First-principles data

| Formula | Space group | measured | Method | Remark | Result |
|---|---|---|---|---|---|
| GaSe | Pnnm | GaSe (P-6m2): band gap 1.94 eV (band-edge photoluminescence peak) | TASK | - | calculated band gap 2.10 eV |
| PdIrSc<sub>2</sub> | P4/mmm, tetragonal | - | r²SCAN | - | lowest optical phonon at the zone centre (negative if imaginary) 90.53 cm⁻¹ |
| Au<sub>2</sub>HgF<sub>8</sub> | P4/mcc, tetragonal | - | GW (G₀W₀@r2SCAN) | - | calculated least direct gap 4.95 eV; quasiparticle weight at valence top 0.76; quasiparticle weight at conduction bottom 0.79; calculated band gap with spin-orbit coupling 4.81 eV; calculated least direct gap with spin-orbit coupling 4.81 eV |
| ZnFe<sub>4</sub>Ge | C2/m, monoclinic | - | r²SCAN | - | electrons per atom (filled shells, Ge 4p) 3.5; band centre from the Fermi level (filled shells, Ge 4p) -4.66 eV |
| Ir<sub>5</sub>La<sub>8</sub>Ba | C2/m, monoclinic | - | r²SCAN | - | plasma frequency 1.85 eV; rms Fermi velocity 2.46 ×10⁵ m/s; resistivity times mean free path 38.1 ×10⁻¹⁶ Ω m²; lowest plasma frequency 1.61 eV; highest plasma frequency 2.07 eV; resistivity times mean free path along best axis 31.6 ×10⁻¹⁶ Ω m² |
| V<sub>2</sub>Ta<sub>2</sub>RaO<sub>11</sub> | R-3m, rhombohedral | - | r²SCAN | - | hole mass (in the ab plane) 1.7 m_e |
| Ba<sub>3</sub>TeSe<sub>2</sub> | P-3m1, trigonal | - | r2SCAN+rVV10 | - | highest phonon frequency 165 cm-1; highest longitudinal phonon frequency at gamma 165 cm-1; mean phonon frequency 92 cm-1; Debye temperature of the mean phonon frequency 177 K; widest phonon gap 0 cm-1; zero point energy 17.2 meV/atom |
| a-Hf<sub>0.28</sub>La<sub>0.27</sub>Si<sub>0.25</sub>Zr<sub>0.2</sub>O<sub>1.865</sub> | - | - | r2SCAN+rVV10 | a learned potential made the glass | density 6.077 g/cm³; Young's modulus 95.1 GPa; mean coordination of the cations 5.97; mean bond length 2.165 Å; formation energy -3.56 eV/atom |
| ZnMgSe (75% Zn)/HgMgS (68.75% Hg) interface, strained to GaAs (001) | - | - | HSE06+SOC | - | electron barrier from the first layer into the second -1.30 eV; hole barrier from the first layer into the second 0.0460 eV; calculated first layer's gap 2.54 eV; calculated second layer's gap 1.29 eV |
| AlNi<sub>2</sub>Pd | P4/mmm, tetragonal | - | v2-sregTM | - | density of states within about 0.2 eV of the Fermi level 0.675 states/eV per atom; mean Fermi velocity 3.019 10⁵ m/s; spin polarisation near the Fermi level -62.66 %; largest spin moment on one atom 0.384 μB |
| V4Ir2CN | P-3m1 | - | r²SCAN | - | field gradient Vzz (C) 0.05 ×10²¹ V/m²; field gradient's asymmetry (C) 0.00; field gradient Vzz (N) 0.14 ×10²¹ V/m²; field gradient's asymmetry (N) 0.00; quadrupole coupling size (N) 0.070 MHz; highest NQR line (N) 0.052 MHz |
| film of hexagonal AuSn (0001) on monoclinic zirconium triselenide (001) | - | - | r2SCAN+rVV10 | - | shortest distance across 2.79 Å |